DFT results

DFT (PBEsol) gives ScInN₂ (space group Pmmn, orthorhombic) an electron effective mass of 0.82 m0. r2SCAN+rVV10 predicts that CeS2Br2 (space group C2/m) has a V/N of 29.9 Å^3/atom. r2SCAN meta-GGA predicts that wurtzite MgS (space group P63mc) (remark: without LO-TO splitting) has an ω_max(Γ) of 342 cm⁻¹. Experiment gives MgS (Fm-3m) a highest zone-centre phonon of 240 cm⁻¹ (infrared spectroscopy). r2SCAN meta-GGA predicts that UCrC₂ (space group Pnma, orthorhombic) has a Drude plasma frequency of 1.07 eV, an rms band velocity at the Fermi level of 1.18 ×10⁵ m/s, a ρ_0 × λ of 52.9 ×10⁻¹⁶ Ω m², a smallest principal plasma frequency of 0.96 eV, a largest intraband plasma frequency of 1.16 eV and a resistivity scaling figure of merit ρλ for the best axis of 49.8 ×10⁻¹⁶ Ω m². r2SCAN meta-GGA predicts that MgCuAl (space group Fmmm, orthorhombic) has a shortest Cu–Cu bond length of 2.47 Å, a shortest Cu–Al bond length of 2.56 Å and a shortest Mg–Cu bond length of 2.68 Å. r2SCAN meta-GGA predicts that YMg₅Ir₂ (space group Immm, orthorhombic) has an average QTAIM charge of Y of 1.72 e, an average QTAIM charge of Mg of 1.36 e and an average QTAIM charge of Ir of -4.25 e. r2SCAN+U gives W₁₇O₄₇ (space group P2/m, monoclinic) a D(E_F) of 0.063 per eV per atom. DFT (PBEsol) gives CaMg₅N₄ (space group C2, monoclinic) (remark: doubtful) a mean high-frequency relative permittivity of 6.566 and a zero-frequency electronic refractive index (directional average) of 2.562. r2SCAN meta-GGA gives YNi3Al9 (space group R32) a number of electrons in occupied 4d states per Y atom of 2.5, a centre of gravity of the occupied Y 4d states with respect to the Fermi energy of -2.35 eV, a number of electrons in occupied 3d states per Ni atom of 8.9, a centre of gravity of the occupied Ni 3d states with respect to the Fermi energy of -2.57 eV, a number of electrons in occupied 3p states per Al atom of 2.2 and a centre of gravity of the occupied Al 3p states with respect to the Fermi energy of -3.58 eV. r2SCAN+rVV10 gives P₃N₃Cl₃F₃ (space group Cmc2₁, orthorhombic) a m_h* along a of 14 m0, a hole effective mass along [001] of 16 m0 and a hole eff. mass (b direction) of 24 m0. r2SCAN meta-GGA gives TiPd₃In (space group C2/m, monoclinic) an ε_2 at 3 eV excluding the intraband (Drude) term of 18 and an ε_2 at 5 eV excluding the intraband (Drude) term of 7.5. r2SCAN meta-GGA predicts that KCa(NH2)3 (space group P21/c) has an electron density-of-states effective mass of 0.48 m0, an effective DOS N_c (T = 300 K) of 8.4e+18 cm⁻³, an energy separation between the two lowest conduction bands of 0.97 eV, an effective mass of holes of 2.2 m0, an effective hole mass for density of states calculations of 3.7 m0 and a N_v at 300 K of 1.8e+20 cm⁻³. PET-OMat-S+D3(BJ) (machine-learned potential) predicts that Sn3GeO8 (space group Pmmm) (+0.5% biaxial strain in the (010) plane) has a total energy per atom referenced to zero strain of 0.862 meV per atom and a mean in-plane stress (negative in compression) of 2.319 GPa. r2SCAN meta-GGA gives ZrCu₅ (space group P6/mmm, hexagonal) an ε_2 at 0.5 eV excluding the intraband (Drude) term of 74, an ε_2 at 0.75 eV excluding the intraband (Drude) term of 61, an ε_2 at 1 eV excluding the intraband (Drude) term of 48, an ε_2 at 1.25 eV excluding the intraband (Drude) term of 37, an ε_2 at 1.5 eV excluding the intraband (Drude) term of 23 and an ε_2 at 2 eV excluding the intraband (Drude) term of 19. r2SCAN meta-GGA gives LaScCu₃ (space group Cmcm, orthorhombic) a single-crystal elastic constant C44 of 16.1 GPa, a single-crystal elastic constant C55 of 29.1 GPa and a single-crystal elastic constant C66 of 16.6 GPa. DFT (PBEsol) predicts that Mg2BiSbO6 (space group R-3) has a hole conductivity effective mass (directional harmonic mean) of 2.206 m0, a Voigt–Reuss–Hill shear modulus of 77.80 GPa, a Young's modulus E in the Hill approximation of 198.3 GPa, an elastic constant C11 of 260.2 GPa and an elastic constant C12 of 99.25 GPa. r2SCAN meta-GGA gives cristobalite-type BPO4 (space group I-4) a slope of the VB edge energy vs. temperature at T = 300 K in a fixed cell of 0.45 meV/K, a zero-point renormalization of the valence band maximum at fixed lattice parameters of 640 meV and a VBM renormalization at 300 K without thermal expansion of 708 meV. TM gives Ti₄Ag₄Cu₄AlGa₃ (space group P4̄3m, cubic) (remark: doubtful: it includes the strain energy of another functional's geometry) a mixing energy relative to TiAgCuAl and TiAgCuGa in the F4̄3m structure of 0.024 meV per atom. r2SCAN + SOC gives hole carriers in orthorhombic BaF₂ (space group Pnma, orthorhombic) (remark: The holes are so heavy that they may hop rather than move in bands, which the calculation assumes) a thermopower S with 1e+18 carriers/cm³ at 900 K of 905 uV/K, a thermopower S with 1e+19 carriers/cm³ at 900 K of 706 uV/K, a thermopower S with 1e+20 carriers/cm³ at 900 K of 508 uV/K and a thermopower S with 1e+21 carriers/cm³ at 900 K of 311 uV/K. RPBE gives the (101) surface plane of CaNiSi (space group Pnma, orthorhombic) an adsorption energy of intact N₂ (RPBE) of -0.23 eV. HSE06 hybrid DFT gives YMn₂ScO₆ (space group P31m, trigonal) a computed minimum direct energy gap of 2.63 eV. r2SCAN+rVV10 predicts that Ag₅Cl₇ (space group P1̄, triclinic) has a D_calc of 4.88 g/cm³, a decomposition energy ΔE_d (compound minus competing phases) of -2 meV per atom, a cohesion energy of 2.74 eV atom⁻¹ and an electronic DOS g(E_F) of 0.22 per eV per atom. r2SCAN+U+rVV10 predicts that Rb2WBr6 (space group C2/m) has a single-crystal elastic constant C44 of 4.6 GPa, a single-crystal elastic constant C55 of 4.4 GPa, a single-crystal elastic constant C66 of 9.7 GPa, a single-crystal elastic constant C15 of -4.9 GPa, a single-crystal elastic constant C25 of 4.9 GPa and a single-crystal elastic constant C35 of -0.1 GPa. HSE06 hybrid DFT predicts that the (110) surface plane of Sr₂MgRhO₆ (space group I4/m, tetragonal) (outermost layer O, subsurface MgRhO₂, from the bulk band edges) has a VBM depth below vacuum of 6.70 eV. r2SCAN meta-GGA predicts that amorphous Fe₀.₈₄B₀.₁₆ (remark: a learned potential made the glass) has a material density of 7.413 g/cm³, an average atomic coordination of 12.31, an average bond distance of 2.498 Å and an energy of formation from the elements of 0.052 eV atom⁻¹. HSE06 hybrid DFT gives CdInNO (space group Pmc21) a V/N of 16.0 Å^3/atom. HSE06+BSE predicts that Ba₂GaTaO₆ (space group Fm3̄m, cubic) has a ground-state direct-exciton binding energy of 0.807 eV and a n at 589 nm including e–h interaction of 2.215. r2SCAN meta-GGA gives K₂TlScF₆ (space group R3̄, rhombohedral) an energy offset between the first and second valence bands of 1.55 eV. PET-OMat-S (machine-learned potential) gives Ca₂ZnGe (space group Fm3̄m, cubic) a lowest zone-center optical phonon frequency (negative if imaginary) of 83.45 cm⁻¹. HSE06 hybrid DFT predicts that Seᵢ in YSbSe₃ (space group P2₁/m, monoclinic) (remark: further charges may be stable) has a (0/2−) transition level above the valence band of 0.81 eV and a (0/2−) transition level below the conduction band of 0.53 eV. r2SCAN meta-GGA gives Y₂PtCuGa₄ (space group Amm2, orthorhombic) a heat of formation of -0.79 eV atom⁻¹. r2SCAN with HSE06 band edges gives Mg_Ga in AgGaS₂ (space group Pna2₁, orthorhombic) (at the defect's most favorable μ limit) a defect formation energy ΔH_D,q (q = +1, E_F = E_V) of 1.22 eV, a defect formation energy ΔH_D,q (q = 0, E_F = E_V) of 1.27 eV and a defect formation energy ΔH_D,q (q = -1, E_F = E_V) of 1.39 eV.